Compound & Symmetry & Case & Theory & Remark & Result & measured \\
\hline
C7H13NO2S2 & P21 & - & r2SCAN+rVV10 & - & bandgap pressure coefficient α$_{P}$ -30.6 meV/GPa; theoretical ∂E$_{g}$/∂(ln V) 0.43 eV; theoretical logarithmic volume derivative of the minimum direct bandgap 0.20 eV; modulus of hydrostatic compression 14.1 GPa & - \\
IrCaTl$_{2}$O$_{6}$ & P2$_{1}$/c, no. 14 & - & r2SCAN & - & m(Ir) 0.54 Bohr magnetons & - \\
GaAg$_{2}$NiLa$_{4}$ & R$\bar{3}$m, no. 166 & - & r2SCAN & - & average DOS within approximately ±0.2 eV of the Fermi level 0.707 states/eV per atom & - \\
P2Se & C2/m & - & r2SCAN+rVV10 & - & electron effective mass along b 0.41 mₑ; effective mass of electrons at an angle of 19° to the normal of the ab plane 0.66 mₑ; electron effective mass at 19° from the a axis 3.8 mₑ & - \\
Ni$_{3}$Mo & Pmmn, no. 59 & - & r2SCAN & - & bulk modulus B$_{0}$ 256 GPa & - \\
2D heterostructure antimonene/PtS$_{2}$ & - & - & r2SCAN+rVV10 with HSE06 band edges & - & E$_{c}$(top layer) - E$_{c}$(bottom layer) 0.685 eV & - \\
RhCoW$_{2}$ & P4/mmm, no. 123 & - & r2SCAN & - & minimum W–Co interatomic distance 2.64 angstrom; NN Rh–Rh separation 2.72 angstrom & - \\
NiLaBN & P4/nmm, no. 129 & - & r2SCAN & - & vibrational free energy F$_{vib}$ at T = 50 K 59 meV per atom; vibrational free energy F$_{vib}$ at T = 100 K 57 meV per atom; vibrational free energy F$_{vib}$ at T = 200 K 46 meV per atom; vibrational free energy F$_{vib}$ at T = 298 K 26 meV per atom; vibrational free energy F$_{vib}$ at T = 600 K -72 meV per atom; vibrational free energy F$_{vib}$ at T = 1000 K -258 meV per atom & - \\
Be$_{2}$MnZrB$_{2}$ & P$\bar{3}$m1, no. 164 & (01$\bar{1}$2) slab & r2SCAN & - & electron work function 4.43 eV & - \\
VNb$_{2}$TaC$_{2}$ & P3m1, no. 156 & (11$\bar{2}$0) slab, 7.7 Å thick film & r2SCAN+SOC & - & electron work function 3.43 eV & - \\
Ti$_{2}$WS$_{2}$Se$_{4}$ & Cm, no. 8 & - & r2SCAN+D3(BJ) & - & lowest zone-center optical phonon frequency (negative if imaginary) 68.17 cm^-1 & - \\
Zn$_{3}$Be$_{2}$S$_{2}$Se$_{3}$ & R3m, no. 160 & - & r2SCAN50 & - & volume per atom 19.2 Å^3/atom & - \\
Bi$_{4}$CuRh$_{3}$Sr$_{2}$ & P$\bar{4}$m2, no. 115 & - & r2SCAN+rVV10 & - & R(450 nm) 30 %; R(550 nm) 44 %; R(633 nm) 52 %; R(650 nm) 53 % & - \\
carbon disulfide & Cmce, no. 64 & at 2 GPa & G0W0+BSE & - & electron–hole binding energy of the lowest direct excitonic state 1.613 eV; refractive index at 589 nm including excitonic effects 2.015 & - \\
ZnAg$_{5}$ & R32, no. 155 & - & r2SCAN & - & electric field gradient V$_{zz}$ at Zn 0.42 ×10²¹ V/m²; Zn quadrupolar asymmetry parameter η$_{Q}$ 0.00; Zn quadrupolar coupling magnitude 1.24 MHz; highest nuclear quadrupole resonance frequency of zinc 0.373 MHz & - \\
CrBa$_{2}$HO$_{3}$ & Immm, no. 71 & - & HSE06 & - & theoretical minimum direct energy gap 2.51 eV & - \\
Na2CuSi4O10 & P-1 & - & r2SCAN+U & - & volume per atom 12.6 Å^3/atom & volume 12.58 Å³/atom (diffraction) \\
ZrMo2O8 & C2/c & +2% uniaxial strain along [100], other dimensions held & r2SCAN & - & lowest zone-center optical phonon frequency (negative if imaginary) 64.74 cm^-1; relative permittivity ε$_{r}$ (electronic contribution, averaged over directions) 4.537; directionally averaged long-wavelength refractive index 2.130 & - \\
Rh$_{3}$V$_{2}$Mg & P4/mmm, no. 123 & - & r2SCAN & - & total magnetic moment per atom 0.00 μB/atom & - \\
Al$_{4}$CdAs$_{4}$S & R3m, no. 160 & - & r2SCAN & - & lowest zone-center optical phonon frequency (negative if imaginary) 41.70 cm^-1; relative permittivity ε$_{r}$ (electronic contribution, averaged over directions) 7.671; directionally averaged long-wavelength refractive index 2.770 & - \\
AgCN4H4 & P-1 & holes & HSE06+SOC & - & Seebeck coefficient at 300 K and a carrier concentration of 1e+18 cm⁻³ 590 μV K⁻¹; Seebeck coefficient at 300 K and a carrier concentration of 1e+19 cm⁻³ 392 μV K⁻¹; Seebeck coefficient at 300 K and a carrier concentration of 1e+20 cm⁻³ 199 μV K⁻¹; Seebeck coefficient at 300 K and a carrier concentration of 1e+21 cm⁻³ 53 μV K⁻¹ & - \\
HfIn$_{2}$F$_{6}$ & C2/m, no. 12 & - & r2SCAN+rVV10 & - & formation energy relative to the convex hull 63 meV per atom; cohesive energy E$_{c}$ 4.99 eV atom⁻¹; density ρ 5.33 g/cc; formation enthalpy with spin-orbit coupling -3.064 eV atom⁻¹ & - \\
In$_{3}$Cd$_{2}$Li$_{3}$ & R3m, no. 160 & (01$\bar{1}$8) slab & r2SCAN+rVV10 & - & surface energy γ 0.60 J m⁻² & - \\
Ni$_{4}$Hf$_{8}$AsP$_{3}$ & Cm, no. 8 & - & OFR2 & doubtful: it includes the strain energy of another functional's geometry & formation energy from the elements -0.96 eV atom⁻¹ & - \\